Computed values

Ni2B (No. 140)
functional: PBEsol+DMFT at 600 K with a fixed double counting
smaller of the magnetic-ion shares of the valence and conduction band edge states in DMFT, taken as 0 when no gap exists or a wide band sets it: 0.0 %

Ce2Ir6Zn11 (No. 166)
functional: PBE
density ρ: 11.57 g cm⁻³
ΔE vs. competing phases: 6 meV per atom
cohesive energy per atom: 3.78 eV atom⁻¹
N(EF): 0.74 per eV per atom

SbSI (No. 62)
functional: HSE06+D3
formation energy per atom: -0.4 eV atom⁻¹
expt.: SbSI (phase not stated): formation enthalpy = -25.4 kcal/mol (vapour pressure measurement)

D019 Ti3Al
functional: r2SCAN
volume: 17 Å3/atom
expt.: volume = 16.72 Å³/atom (300 K, diffraction)

Li4Zn4As3P (No. 215)
functional: PET-OMAD-S (machine-learned potential)
volume: 16 Å3/atom

ScOsC2 (No. 63)
functional: r2SCAN
magnetic moment per atom: 0.1 μB per atom

Rb2VOF5 (No. 107)
functional: r2SCAN
computed Kane parameter Ep for the transition across the lowest direct bandgap: 0.00 eV

ZrTi2C3 (No. 164)
functional: PBEsol
volume: 11 Å3/atom

hcp Os
functional: LDA
basal-plane ρλ: 6.311 10⁻¹⁶ Ω m²
ρλ figure of merit for c-axis transport: 4.313 10⁻¹⁶ Ω m²

ZnSnBr4 (No. 114)
functional: r2SCAN+rVV10
volume: 29 Å3/atom

hexagonal Rb3Sb (P63/mmc)
functional: PBEsol
K0: 11 GPa

Pd2CuZn (No. 123)
functional: r2SCAN
minimum over directions of the r2SCAN phonon-limited resistivity ρ at room temperature: 3.31 μΩ-cm

Bi2Ge2AsTe5 (No. 166)
functional: r2SCAN+D4
magnetic moment per atom: 0.0 μB per atom

CdTe:As ([As] = 10^17.3 cm⁻³, growth temperature 600 °C, anion share 0.1)
functional: r2SCAN
log₁₀(p/cm⁻³): 17.23
acceptor ionization energy EA: 0.0518 eV
decimal logarithm of the compensation charge density in cm⁻³: 13.46
chemical potential excess over saturation: -0.673 eV

ScPt2Al (No. 194), temperature: 1600
functional: PET-MAD, by classical dynamics at 300 K
coefficient of linear thermal expansion (CLTE) at room temperature from MD simulations using a universal machine-learning potential: 12.3 ppm/K

Li2MgSnTe4 (No. 121)
functional: r2SCAN+rVV10
formation energy per atom: -0.8 eV atom⁻¹